## Fr<sub>2</sub>NpO<sub>3</sub> (Cmc2<sub>1</sub>)
r2SCAN+rVV10 results
E(VB) − E(VB−1) in the spin channel of the valence-band maximum: 0.35 eV

## Ca<sub>3</sub>Ge<sub>0.381</sub>Sn<sub>0.619</sub>O (Pm-3m), random substitutional alloy
HSE06 results
calculated band-gap bowing: 0.01 eV

## FeRuRhGe (F-43m)
vdW-DF2 results
cell volume per atom: 15 Å3/atom

## C<sub>30</sub>H<sub>15</sub>IN<sub>9</sub> (P1)
r2SCAN+rVV10 results
hydrostatic pressure coefficient of the energy gap: -88.1 meV/GPa
calculated band gap volume deformation potential: 0.94 eV
calculated derivative of the smallest direct gap with respect to ln V: 0.56 eV
B: 10.7 GPa

## Ca<sub>3</sub>Pd<sub>2</sub>Ge<sub>4</sub> (C2/m)
r²SCAN results
3d-projected local density of states at the Fermi level per eV per calcium atom: 0.33
4d-projected local density of states at the Fermi level per eV per palladium atom: 0.27
4s-projected local density of states at the Fermi level per eV per germanium atom: 0.031
4p-projected local density of states at the Fermi level per eV per germanium atom: 0.47

## andalusite-type Al<sub>2</sub>GeO<sub>5</sub>
r2SCAN+SOC results
valence-band spin splitting: 0.00 meV
spin-splitting parameter α of the valence band: 0.00 eV Å
conduction band spin-splitting energy: 0.00 meV
CB spin-splitting coefficient α: 0.00 eV Å

## Y<sub>2</sub>Ir<sub>3</sub>CuGe<sub>4</sub> (P-4m2)
r²SCAN results
volume-normalised absorption cross-section of a small spherical particle in water over 400–700 nm: 23 μm²/μm³
volume-normalised absorption cross-section of a small spherical particle in water over 700–1350 nm: 4.9 μm²/μm³

## Ti2MoCo (Fm-3m)
r²SCAN results
g(E<sub>F</sub>): 0.91 per eV per atom

## YIn7 (Fm-3m)
r²SCAN results
interband ε<sub>2</sub> at 0.5 eV: 184
interband ε<sub>2</sub> at 0.75 eV: 108
interband ε<sub>2</sub> at 1 eV: 54
interband ε<sub>2</sub> at 1.25 eV: 42
interband ε<sub>2</sub> at 1.5 eV: 35
interband ε<sub>2</sub> at 2 eV: 18

## MgMnSe<sub>2</sub> (R3m), at a temperature of 300 K
r2SCAN+rVV10 results
lattice contribution to the thermal conductivity: 12 W/(m·K)
lattice thermal conductivity κ<sub>l</sub> in the absence of isotopic disorder: 13 W/(m·K)
κ<sub>lat</sub> (grain size 100 nm): 6.0 W/(m·K)
thermal diffusivity of the lattice: 8.1 mm²/s
ρc_v: 1.52 MJ/(m³ K)
mode-heat-capacity-weighted average anharmonic linewidth as a percentage of frequency: 1.1

## Cd<sub>5</sub>PbS<sub>3</sub>Se<sub>3</sub> (P3m1)
GGA-PBEsol results
electron effective mass m*: 0.20 m_0

## In5GaS8 (I-4), at 6 GPa
GGA-PBEsol results
remark: without LO-TO splitting
ω<sub>max</sub>(Γ): 319 cm⁻¹

## C<sub>2</sub>HgN<sub>2</sub>O<sub>2</sub> (Cmce), under 3 GPa pressure
HSE06+D3 results
calculated lowest direct bandgap: 4.930 eV
observed: C2HgN2O2 (Cmce) at ambient pressure: optical gap = 4.4 eV (optical measurement)

## CrPd6Cu5 (Cmmm)
r²SCAN results
g(E<sub>F</sub>): 0.44 per eV per atom

## Co<sub>2</sub>Ir (P6/mmm)
r²SCAN results
3d orbital population per Co atom (occupied states): 7.7
occupied Co 3d band centre relative to E<sub>F</sub>: -2.91 eV
5d orbital population per Ir atom (occupied states): 8.1
occupied Ir 5d band centre relative to E<sub>F</sub>: -3.31 eV

## Na<sub>5</sub>OsO<sub>6</sub> (C2/m), at a temperature of 300 K
r²SCAN results
lattice thermal conductivity along the a axis: 2.6 W/(m·K)
κ<sub>L</sub>,b: 2.7 W/(m·K)
c-axis lattice thermal conductivity: 2.6 W/(m·K)

## C<sub>6</sub>H<sub>14</sub>ClGdN<sub>10</sub>O<sub>7</sub> (P-1)
r2SCAN+rVV10 results
second-order elastic constant C<sub>44</sub>: 10.6 GPa
second-order elastic constant C<sub>55</sub>: 10.2 GPa
second-order elastic constant C<sub>66</sub>: 10.8 GPa
second-order elastic constant C<sub>14</sub>: -3.9 GPa
second-order elastic constant C<sub>15</sub>: -3.7 GPa
second-order elastic constant C<sub>16</sub>: -2.2 GPa

## KCeCoF<sub>6</sub> (P-31c)
r2SCAN+U results
E(VB) − E(VB−1) in the spin channel of the valence-band maximum: 0.00 eV
ΔE to VB top of opposite spin: 1.93 eV

## C49-TiSi<sub>2</sub>, migration of the silicon vacancy, path: the easiest
r2SCAN on a learned potential's paths results
migration energy barrier: 0.26 eV

## Sc<sub>4</sub>CSe<sub>3</sub> (I4/mmm)
r²SCAN results
unscreened intraband plasma energy: 3.80 eV
smallest eigenvalue of the unscreened plasma frequency tensor: 2.75 eV
lowest plasmon excitation energy: 1.50 eV
width of the transparency window above the plasmon: 0.00 eV
solar absorptance of an opaque sample: 61 %
luminous transmittance T<sub>lum</sub> for a 10 nm thin film: 61 %

## MnIn2SnCl6 (R-3)
r2SCAN+U+rVV10 shifted to the HSE06 gap results
ordinary refractive index at 589 nm: 2.22
c-axis refractive index at 589 nm: 2.17

## Pd<sub>7</sub>CuP<sub>2</sub> (I4/mmm)
r²SCAN results
interband ε<sub>2</sub> at 3 eV: 12
interband ε<sub>2</sub> at 5 eV: 5.8

## Ar(100) (Fm-3m) on Zr<sub>3</sub>GeO<sub>8</sub>(001) (I-42m)
r2SCAN+rVV10 with HSE06 band edges results
E<sub>v</sub>(Ar) - E<sub>v</sub>(Zr<sub>3</sub>GeO<sub>8</sub>): -2.63 eV
E<sub>c</sub>(Ar) - E<sub>c</sub>(Zr<sub>3</sub>GeO<sub>8</sub>): 2.06 eV

## Cu<sub>2</sub>ZnSn<sub>0.125</sub>Ge<sub>0.875</sub>S<sub>4</sub> (I-4), random substitutional alloy
r²SCAN results
mean separation between nearest-neighbor tin and sulfur atoms: 2.42 Å
mean separation between nearest-neighbor germanium and sulfur atoms: 2.26 Å